Calculations on V4GaSi in #123 with DFT (PBEsol) yield an atomic volume of 13.1 A^3/atom.
With r2SCAN meta-GGA, we obtain for V2ReMn in P4/mmm an atomic volume of 13.6 A^3/atom.
With MACE-MPA-0 (machine-learned potential), we obtain for Nb5Mo3 in P4/mmm an atomic volume of 17.2 A^3/atom.
Calculations on Cd2AlNS2 in Cmc21 with r2SCAN meta-GGA yield an atomic volume of 19.2 A^3/atom.
Calculations on Pd2CrSe4 in C2/m with r2SCAN meta-GGA yield an atomic volume of 19.4 A^3/atom.
Calculations on NiFeGaO4 in #74 with r2SCAN meta-GGA yield an atomic volume of 10.2 A^3/atom.
Calculations on Mg3In2O6 in R3m with DFT-LDA yield an atomic volume of 12.6 A^3/atom.
Experiment gives Ba3Cd2Sb4 (C2/m) a volume of 34.31 Å³/atom (120 K, diffraction). With r2SCAN meta-GGA, we obtain for Ba3Cd2Sb4 in C2/m an atomic volume of 35.5 A^3/atom.
Experiment gives NaFe2O3 (P-3m1) a volume of 10.42 Å³/atom (diffraction). With r2SCAN+U, we obtain for NaFe2O3 in #11 an atomic volume of 10.6 A^3/atom.
Calculations on MgZn2Sb2 in #164 with SevenNet-l3i5 (machine-learned potential) yield an atomic volume of 24.2 A^3/atom.
Calculations on Pd3Ni3Ge2Si2 in Cm with PET-OMat-S (machine-learned potential) yield an atomic volume of 14.4 A^3/atom.
With DFT (PBEsol), we obtain for CoCu7 in Fm-3m (remark: not the ground state) an atomic volume of 11.2 A^3/atom.
Calculations on La8Ge5P in I-4 with r2SCAN meta-GGA yield an atomic volume of 29.0 A^3/atom.
With r2SCAN meta-GGA, we obtain for CsCuPdF5 in #74 an atomic volume of 16.6 A^3/atom.
With rVV10, we obtain for Sn2WMoS8 in P3m1 an atomic volume of 20.8 A^3/atom.
Calculations on Ag2Au6BiSb in #5 with PET-OMAD-S (machine-learned potential) yield an atomic volume of 18.7 A^3/atom.